DFT results

Ag2ZnSiTe3S [Cm], (110) surface by r2SCAN meta-GGA (remark: perhaps lowered by a distortion) -> surface energy γ 0.26 J/m2
WSiO5 [C2/c] by r2SCAN meta-GGA -> Vzz at the W nucleus -10.4 ×10²¹ V/m², η of the EFG at W 0.91, Vzz at the Si nucleus 1.36 ×10²¹ V/m², η of the EFG at Si 0.73
amorphous Zr64Ti8Nb6Te22 oxide by r2SCAN+rVV10 (remark: a learned potential made the glass) -> specific heat capacity in the harmonic approximation at 500 K 0.527 J g⁻¹ K⁻¹, specific heat capacity in the harmonic approximation at 600 K 0.544 J g⁻¹ K⁻¹
BeSiP2 [I-42d] by r2SCAN+D3(BJ) -> mean clamped-ion dielectric constant 8.680, static refractive index n(0) averaged over directions 2.946
interface of HgCdS (Hg content 6.25%) with AlAsSb (Sb content 62.5%), coherently strained to (110)-oriented InP by HSE06+SOC -> ΔEv (Hg0.0625Cd0.9375S relative to AlAs0.375Sb0.625) -1.633 eV, theoretical bandgap of Hg0.0625Cd0.9375S 1.957 eV, theoretical bandgap of AlAs0.375Sb0.625 1.280 eV
La2ScInO6 [P21/c] by r2SCAN meta-GGA -> shear elastic modulus 73.9 GPa, Young's modulus 193 GPa, Poisson's ratio ν 0.30, volumetric mass density 6.47 g/cm^3, bulk modulus of elasticity 163 GPa, universal anisotropy index (5G_V/GR + KV/KR − 6) 0.06
Ba3SbO6 [P21/c] by r2SCAN meta-GGA -> formation enthalpy -2.40 eV/atom
SrRh2Ga2 [P4/nmm] by r2SCAN meta-GGA -> free-carrier plasma energy without interband screening 3.57 eV, lowest bare plasma energy over all polarisations 2.52 eV, lowest plasmon energy 12.79 eV, plasmonic figure of merit −ε′/ε″ at 633 nm 0.41, solar absorptance of an opaque sample 37 %, luminous transmittance of a 10 nm thick film 28 %
NbNi12Ga3 [P4/mmm] by r2SCAN meta-GGA -> mean Nb Bader volume 11.9 Å3, mean Ni Bader volume 11.3 Å3, mean Ga Bader volume 11.1 Å3
MoNi2Pd5 [Pbam] by r2SCAN meta-GGA -> ε2^inter(0.5 eV) 95, ε2^inter(0.75 eV) 99, ε2^inter(1 eV) 94, ε2^inter(1.25 eV) 73, ε2^inter(1.5 eV) 60, ε2^inter(2 eV) 35
HBO2 [P1] by r2SCAN meta-GGA -> hydrostatic piezoelectric coefficient dh 7.1 pC/N, largest shear piezoelectric strain constant 18.2 pC/N, max. thickness-shear k² 19.5 %, clamped piezoelectric film sensing FoM 29.7 GV/m
Fm-3m Pt(100) on I41/a SrMoO4(001) by r2SCAN+rVV10 -> minimum interfacial distance 2.11 angstrom, potential step due to the interface dipole 1.46 eV
Hf4NbIr3 [I4/mmm] by r2SCAN meta-GGA -> Nb NQCC (absolute value) 15.5 MHz, highest nuclear quadrupole resonance frequency of niobium 2.58 MHz
Y4Mg5Ni2 [P2/m] by r2SCAN meta-GGA -> formation enthalpy -0.17 eV/atom
Ba5Zn3 [P4/mmm] by r2SCAN+rVV10 -> nearest-neighbour Ba–Zn distance 3.44 angstrom
HoHSe [P-6m2], (11-22) slab, top layer a half layer of HoHSe, then HoHSe, from the bulk band edges by r2SCAN meta-GGA (remark: 4f levels left out) -> surface EA 2.55 eV
Ca3Cu7Al2 [R-3m] by r2SCAN meta-GGA -> g(EF) 0.38 per eV per atom
BaSrNiO4 [I4mm] by r2SCAN meta-GGA -> TMF 482 K, Curie-Weiss temperature θCW 482 K, width of the magnon spectrum 744 meV
tavorite Fe(SO4)F [P-1] by r2SCAN+U -> antiferromagnetic ordering temperature 104 K, TMF 205 K, Curie-Weiss temperature θCW -230 K, width of the magnon spectrum 22 meV, highest magnon speed 11 km/s, spin-wave velocity along the slowest direction 3.6 km/s [measured: Fe(SO4)F (C2/c): Néel temperature = 100 K (by magnetic susceptibility), Curie-Weiss temperature = -194 K (fitted from 200 to 300 K, from the magnetic susceptibility, on a powder)]
Te3Se3 [R3] by r2SCAN+rVV10 -> formation enthalpy -0.01 eV/atom
MnTcCl6 [C2] by HSE06 hybrid DFT -> theoretical minimum direct band gap 2.60 eV
Pb16Zn4Ti3SnNb8O48 [Cm] by G0W0 with spin-orbit coupling -> theoretical bandgap 3.23 eV
CaRu4Sn6 [I-42m] by r2SCAN meta-GGA -> electronic density of states N(EF) with SO coupling 0.57 per eV per atom
C6H6Cl2N2O [P-1] by rVV10 (remark: doubtful) -> me* 5.22 mₑ
HfTiPd6 [P4/mmm] by r2SCAN meta-GGA -> Vzz at the Hf nucleus -0.39 ×10²¹ V/m², η of the EFG at Hf 0.00, Hf NQCC (absolute value) 31.9 MHz, highest nuclear quadrupole resonance frequency of hafnium 6.84 MHz, Vzz at the Ti nucleus 1.30 ×10²¹ V/m², η of the EFG at Ti 0.00
Sc5Ir2Au2 [Cmce] by r2SCAN meta-GGA -> NN Ir–Ir separation 2.62 angstrom, nearest-neighbour Sc–Ir distance 2.69 angstrom, nearest-neighbour Sc–Au distance 2.82 angstrom
Fe12NiGe3 [Pm-3m] by r2SCAN meta-GGA -> fractional change in magnetic moment per fractional change in volume 0.69, bulk modulus of elasticity 160 GPa
Y4AuCSb [Cmcm] by r2SCAN meta-GGA -> ρλ along the worst axis 88.0 ×10⁻¹⁶ Ω m²
ZrS3 [P21/m], ultrathin sheet, layer count 1 by r2SCAN+D3(BJ) -> cleaving energy 0.36 J/m2
La8Sn2Ge [C2/m] by r2SCAN meta-GGA -> volumetric mass density 6.62 g/cm^3
α-Ta5Si3 [I4/mcm] by r2SCAN meta-GGA -> total magnetic moment per atom 0.00 μB per atom
SrTe [R3m] by PBE0 -> mean atomic volume 37.9 Å³ per atom